Computed values

Calculations on CsNdO2 in P6_3/mmc with DFT-r2SCAN yield a formation energy from the elements of -2.75 eV atom⁻¹.
Calculations on Y3ZnGa3 in C2/m with DFT-r2SCAN yield a mean atomic volume of 22.1 Å³ per atom.
Calculations on C11H11Fe2NO7S2 in P-1 with r²SCAN+rVV10 yield a formation energy from the elements of -0.41 eV atom⁻¹.
With r²SCAN+U, we obtain for TiTaO4 in I4_1md a formation energy from the elements of -3.24 eV atom⁻¹.
Calculations on Ba3Pt2Cu in Pnma with DFT-r2SCAN yield an EFG V_zz (Cu) of 6.55 ×10²¹ V/m², a (V_xx − V_yy)/V_zz at the Cu site of 0.13, a modulus of the copper nuclear quadrupole coupling e²Qq/h of 34.8 MHz and a position of the highest-frequency peak in the copper NQR spectrum of 17.5 MHz.
With r²SCAN+D4, we obtain for selenium(VI) fluoride in R-3 a magnetization M of 0.00 μB per atom.
Calculations on DyCo4B in P6/mmm with DFT-r2SCAN yield a ρλ along the worst axis of 17.7 ×10⁻¹⁶ Ω m² and a transport spin polarisation of 42 %.
With r²SCAN with HSE06 band edges, we obtain for Bi substituting for Pb in lead tetraborate in Pmn2_1 (remark: further charges may be stable) an unpaired-spin count for q = +1 of 0.00, an unpaired-spin count for q = 0 of 1 and an unpaired-spin count for q = -1 of 2.
With DFT-r2SCAN, we obtain for orthorhombic calcium hafnium oxide in Pnma a frequency of the strongest IR mode of 516 cm⁻¹, an IR intensity of the most intense mode of 556 km/mol, a total IR intensity of 5418 km/mol and a highest polar longitudinal optical phonon frequency of 718 cm⁻¹.
With SevenNet-l3i5 (machine-learned potential), we obtain for WNi7 in Fm-3m (+1.6% uniaxial strain along [111]) a mean atomic volume of 11.3 Å³ per atom.
Calculations on Pmn21 Cu3PSe4(010) on I-42d CuPN2(110) with r²SCAN+rVV10 with HSE06 band edges yield a valence band offset (Cu3PSe4 relative to CuPN2) of 0.695 eV and a conduction band offset (Cu3PSe4 relative to CuPN2) of -1.52 eV.
With r²SCAN+rVV10, we obtain for KCaTmBr6 in P-31c a (V_xx − V_yy)/V_zz at the Br site of 0.80, a modulus of the bromine nuclear quadrupole coupling e²Qq/h of 61.5 MHz and a position of the highest-frequency peak in the bromine NQR spectrum of 33.9 MHz.
With r²SCAN+rVV10, we obtain for Bi2ZnO4 in C2/m an effective hole mass parallel to b of 1.0 m_e, a valence-band hole effective mass at an angle of 4° to a of 1.0 m_e and a hole eff. mass (4° from ab-plane normal) of 5.8 m_e.
With DFT-r2SCAN, we obtain for Al2CO in I-42d a modulus of elasticity in shear of 88.9 GPa, a Young's modulus of elasticity of 227 GPa, a Poisson's ratio of 0.27, a calculated density of 3.05 g/cm3, a modulus of hydrostatic compression of 166 GPa and an A^U of 2.1. As measured, Al2CO (wurtzite, P63mc) has a density of 3.09 g/cm³ (X-ray density).
With r²SCAN+rVV10, we obtain for RbInSnCl6 in P312 a ΔE_hull of 50 meV/atom, a cohesive energy E_c of 3.20 eV atom⁻¹, a calculated density of 3.02 g/cm3 and a formation energy with SOC of -1.548 eV atom⁻¹.
With DFT-r2SCAN, we obtain for Ag2Zn2Al in C2/c a formation energy from the elements of -0.03 eV atom⁻¹.
With DFT-r2SCAN, we obtain for hexagonal gallium mononitride a mean atomic volume of 11.4 Å³ per atom. In the lab, it shows a volume of 11.52 Å³/atom (diffraction).
With DFT-r2SCAN, we obtain for ScCo4Al8 in I4/mmm a g(E_F) of 0.54 per eV per atom.
With DFT-r2SCAN, we obtain for Ta2AlC MAX phase a per cent change in a-axis length for a unit-cell volume change of 1 per cent of 0.33 and an axial strain ε_c (%) at a volume strain of 1% of 0.34.
With DFT-r2SCAN, we obtain for magnesium monosulfide in P6_3mc (starting from the P63mc structure) a formation energy from the elements of -1.65 eV atom⁻¹. When MgS (Fm-3m) is measured, the formation enthalpy is -347 kJ/mol (298 K).
With DFT-r2SCAN, we obtain for Hf5NbFe4 in P4/mmm a magnetization M of 0.00 μB per atom.
With DFT-r2SCAN, we obtain for TiNbWZn in P4mm a modulus of the niobium nuclear quadrupole coupling e²Qq/h of 32.8 MHz, a position of the highest-frequency peak in the niobium NQR spectrum of 5.46 MHz, an EFG V_zz (W) of 11.4 ×10²¹ V/m², a (V_xx − V_yy)/V_zz at the W site of 0.00, an EFG V_zz (Zn) of -2.24 ×10²¹ V/m² and a (V_xx − V_yy)/V_zz at the Zn site of 0.00.
With r²SCAN+rVV10 shifted to the HSE06 gap, we obtain for α-Cs3Sb2Cl9 in P-3m1 an index of refraction at 589 nm for light polarized perpendicular to the c-axis of 2.13 and a refractive index at 589 nm for light polarized along c of 2.11.
Calculations on Bi2Fe2O7 in Fd-3m with r²SCAN+U yield a Fe-projected spin moment magnitude from a calculation with spin-orbit coupling of 3.61 μ_B and a net spin moment with SOC of 7.99 μB per formula unit.
Calculations on strontium zinc niobate in P-3m1 with DFT-HSE06 yield a calculated band gap E_g of 4.35 eV.
With DFT-r2SCAN, we obtain for Si0.56B0.22P0.22O2 glass (remark: a learned potential made the glass) a static dielectric constant ε_0 of 3.910.
Calculations on europium(II) tetraborate in Pmn2_1 with DFT-r2SCAN yield a magnetization M of 0.58 μB per atom.
With r²SCAN+D3(BJ), we obtain for tetrafluorogermane in I-43m (1 GPa) (remark: doubtful: two programs disagree under rev-vdW-DF2) a mean atomic volume of 13.8 Å³ per atom. When GeF4 (I-43m) at ambient pressure is measured, the volume is 16.50 Å³/atom (diffraction).
With DFT-HSE06, we obtain for Rb2ScPu3O12 in C2 a calculated band gap E_g of 2.33 eV.
With WC, we obtain for Cr2GaC MAX phase in P63/mmc an electronic DOS in a window of about ±0.2 eV centered on the Fermi energy of 0.849 states/eV per atom.
With HSE03, we obtain for Pd3Cu in Pmmm a calculated band gap E_g of 0.00 eV.
Calculations on Ba5ZnIn4 in P4/mmm with DFT-r2SCAN yield an Im ε_inter at ħω = 0.5 eV of 40, an Im ε_inter at ħω = 0.75 eV of 32, an Im ε_inter at ħω = 1 eV of 21, an Im ε_inter at ħω = 1.25 eV of 17, an Im ε_inter at ħω = 1.5 eV of 21 and an Im ε_inter at ħω = 2 eV of 14.